First-principles data

cubic HgBa₂Si in Fm3̄m was studied in r²SCAN, where its density equals 6.14 g/cm^3, its formation energy with respect to competing phases equals 70 meV atom⁻¹ and its cohesive energy E_c equals 2.79 eV atom⁻¹.

When Mg (P63/mmc) is measured, the volume is 23.24 Å³/atom (diffraction). Within LDA, hcp Mg is found to have a V/N of 21.7 A^3/atom.

Within HSE06, triclinic ZnCuGeSi₂As₅ in P1 is found to have a computed smallest valence-to-conduction band separation at the same k-point of 1.16 eV, a density of 4.89 g/cm^3 and a formation energy with respect to competing phases of 9 meV atom⁻¹.

rhombohedral RbICl₂ in R3̄m was studied in PET-OMat-S (machine-learned potential), where its elastic tensor component C44 equals 4.00 GPa, its Poisson's ratio (Voigt–Reuss–Hill average) equals 0.420, its longitudinal sound velocity v_l (polycrystalline) equals 1.875 km s⁻¹, its aggregate shear-wave velocity V_S equals 0.696 km s⁻¹ and its Θ_D (elastic) equals 70.93 K.

tetragonal TiNbN₂ in P4/nmm was studied in PBEsol, where its density equals 7.048 g/cm^3, its average nearest-neighbour interatomic distance equals 2.103 Å, its a-axis lattice constant equals 3.043 Å, its c-axis length equals 8.589 Å and its average distance from the Nb site to its 6 nearest neighbors equals 2.169 Å.

monoclinic Pt₅P₂ in C2/c (treated as non-magnetic) was studied in PBE, where its V/N equals 16.2 A^3/atom.

triclinic Cu₂Pb₂Ge₃O₉ in P1̄ (treated as non-magnetic) was studied in HSE06+D3, where its computed smallest valence-to-conduction band separation at the same k-point equals 2.67 eV and its density equals 7.22 g/cm^3.

Within r²SCAN, orthorhombic Zn₃Te₂S in Cmc2₁ is found to have a harmonic mean of the directional hole effective masses of 0.391 m₀.

Within VASP (PBEsol with hybrid band edges), SnSe, doped with 10^20.15 cm⁻³ Na, grown at 330 °C with anion share 1 is found to have a log10 of the hole concentration in cm⁻³ of 20.15, a common logarithm of the compensating charge per cubic centimetre of 16.71, a log₁₀(solubility/cm⁻³) of 19.54 and a dopant chemical potential relative to saturation of 0.188 eV.

Within r²SCAN, cubic GaAgCa₂ in Fm3̄m is found to have a formation enthalpy of -0.38 eV atom⁻¹.

orthorhombic CuAgS in Cmcm was studied in PBEsol, where its compression modulus equals 53 GPa.

Experimentally, Al2ZnTe4 (I-4) has a density of 4.95 g/cm³ (defect chalcopyrite, structure uncertain). Within r²SCAN, defect chalcopyrite Al₂ZnTe₄ is found to have a density of 4.81 g/cm^3, a formation energy with respect to competing phases of -15 meV atom⁻¹ and a cohesive energy E_c of 3.11 eV atom⁻¹.

trigonal NbSm₂N₃ in P3̄m1 was studied in PBE, where its formation enthalpy equals -1.27 eV atom⁻¹.

In experiments on Pt (Fm-3m), the C11 is 347 GPa (fcc), the C12 is 250.7 GPa (cubic, single crystal) and the C44 is 76.5 GPa (fcc). Within GFN1-xTB (tight binding), Pt in Fm-3m is found to have an elastic tensor component C11 of 198.3 GPa, an elastic tensor component C12 of 191.1 GPa and an elastic tensor component C44 of -24.12 GPa.

Within the Bethe-Salpeter equation (on r²SCAN's bands), monoclinic InBaKBr₄ in Cc is found to have a Bethe-Salpeter binding energy E_b of the first singlet exciton of 0.688 eV, an energy of the first bright exciton relative to the lowest singlet exciton of 218 meV, an offset above S_1 of the lowest singlet exciton that is not optically dark of 97 meV and an exciton singlet–triplet splitting of 650.7 meV.

When RhV3 (Pm-3n) is measured, the volume is 13.54 Å³/atom (diffraction). A15 RhV₃ was studied in PBE, where its V/N equals 13.6 A^3/atom.